First-principles data

Compound & Symmetry & Case & Functional & Result & expt. \\
\hline
quartz (SiO2) & No. 154 & T/K = 300 & r2SCAN & phononic part of the thermal conductivity 6.4 W m⁻¹ K⁻¹; isotopically pure lattice thermal conductivity 6.5 W m⁻¹ K⁻¹; lattice thermal conductivity of a polycrystal with 100 nm grains 5.2 W m⁻¹ K⁻¹; thermal diffusivity due to phonons 3.3 mm²/s; volumetric heat capacity at constant volume 1.94 MJ/(m³ K); heat-capacity-weighted anharmonic phonon linewidth as a percentage of frequency 1.8 & thermal conductivity 7.69 W/(m K) (alpha-quartz, polycrystal, 298 K) \\
InTe & No. 166 & T/K = 300 & r²SCAN+rVV10 & lattice thermal conductivity along the a axis 6.8 W m⁻¹ K⁻¹; LTC along the b-axis 6.8 W m⁻¹ K⁻¹; LTC along the c-axis 1.2 W m⁻¹ K⁻¹ & InTe (I4/mcm): thermal conductivity 0.5 W/(m K) (300 K, lattice part, approximate), thermal conductivity 1.2 W/(m K) (single crystal, along c, 300 K, less the electrons' part, PPMS thermal transport option) \\
La2O2Te & No. 194 & T/K = 600 & r2SCAN & phononic part of the thermal conductivity 3.5 W m⁻¹ K⁻¹; isotopically pure lattice thermal conductivity 3.5 W m⁻¹ K⁻¹; lattice thermal conductivity of a polycrystal with 100 nm grains 2.7 W m⁻¹ K⁻¹; thermal diffusivity due to phonons 2.0 mm²/s; volumetric heat capacity at constant volume 1.78 MJ/(m³ K); heat-capacity-weighted anharmonic phonon linewidth as a percentage of frequency 5.1 & - \\
SrPdIrO6 & No. 163 & T/K = 300 & r2SCAN & phononic part of the thermal conductivity 6.3 W m⁻¹ K⁻¹; isotopically pure lattice thermal conductivity 6.3 W m⁻¹ K⁻¹; lattice thermal conductivity of a polycrystal with 100 nm grains 4.5 W m⁻¹ K⁻¹; thermal diffusivity due to phonons 2.8 mm²/s; volumetric heat capacity at constant volume 2.24 MJ/(m³ K); heat-capacity-weighted anharmonic phonon linewidth as a percentage of frequency 0.98 & - \\
NiRhF6 & No. 148 & T/K = 300 & r²SCAN+U & lattice thermal conductivity along the a axis 9.2 W m⁻¹ K⁻¹; LTC along the b-axis 9.2 W m⁻¹ K⁻¹; LTC along the c-axis 13 W m⁻¹ K⁻¹ & - \\
Ba2WMoO8 & I-4 & at 600 K & r2SCAN & phononic part of the thermal conductivity 1.3 W m⁻¹ K⁻¹; isotopically pure lattice thermal conductivity 1.3 W m⁻¹ K⁻¹; lattice thermal conductivity of a polycrystal with 100 nm grains 1.1 W m⁻¹ K⁻¹; thermal diffusivity due to phonons 0.57 mm²/s; volumetric heat capacity at constant volume 2.26 MJ/(m³ K); heat-capacity-weighted anharmonic phonon linewidth as a percentage of frequency 5.2 & - \\
Y2Cu2O5 & No. 12 & T/K = 300 & r2SCAN & lattice thermal conductivity along the a axis 2.4 W m⁻¹ K⁻¹; LTC along the b-axis 4.0 W m⁻¹ K⁻¹; LTC along the c-axis 2.7 W m⁻¹ K⁻¹ & - \\
GdMn2O5 & Pbam & at 300 K & r²SCAN+U & phononic part of the thermal conductivity 11 W m⁻¹ K⁻¹; isotopically pure lattice thermal conductivity 12 W m⁻¹ K⁻¹; lattice thermal conductivity of a polycrystal with 100 nm grains 5.9 W m⁻¹ K⁻¹; thermal diffusivity due to phonons 4.1 mm²/s; volumetric heat capacity at constant volume 2.75 MJ/(m³ K); heat-capacity-weighted anharmonic phonon linewidth as a percentage of frequency 1.0 & - \\
MgTa2O6 & No. 31 & T/K = 300 & r2SCAN & phononic part of the thermal conductivity 5.3 W m⁻¹ K⁻¹; isotopically pure lattice thermal conductivity 5.3 W m⁻¹ K⁻¹; lattice thermal conductivity of a polycrystal with 100 nm grains 4.2 W m⁻¹ K⁻¹; thermal diffusivity due to phonons 2.0 mm²/s; volumetric heat capacity at constant volume 2.65 MJ/(m³ K); heat-capacity-weighted anharmonic phonon linewidth as a percentage of frequency 3.0 & - \\
calcium ferrite-type CaAl2O4 & - & T/K = 600 & r2SCAN & lattice thermal conductivity along the a axis 5.3 W m⁻¹ K⁻¹; LTC along the b-axis 10 W m⁻¹ K⁻¹; LTC along the c-axis 4.9 W m⁻¹ K⁻¹ & - \\
PdGaCrO6 & P42nm & at 300 K & r2SCAN & phononic part of the thermal conductivity 17 W m⁻¹ K⁻¹; isotopically pure lattice thermal conductivity 17 W m⁻¹ K⁻¹; lattice thermal conductivity of a polycrystal with 100 nm grains 9.5 W m⁻¹ K⁻¹; thermal diffusivity due to phonons 5.7 mm²/s; volumetric heat capacity at constant volume 3.01 MJ/(m³ K); heat-capacity-weighted anharmonic phonon linewidth as a percentage of frequency 1.4 & - \\
InTeBr & No. 14 & T/K = 300 & r²SCAN+rVV10 & phononic part of the thermal conductivity 0.71 W m⁻¹ K⁻¹; isotopically pure lattice thermal conductivity 0.71 W m⁻¹ K⁻¹; lattice thermal conductivity of a polycrystal with 100 nm grains 0.58 W m⁻¹ K⁻¹; thermal diffusivity due to phonons 0.61 mm²/s; volumetric heat capacity at constant volume 1.16 MJ/(m³ K); heat-capacity-weighted anharmonic phonon linewidth as a percentage of frequency 2.8 & - \\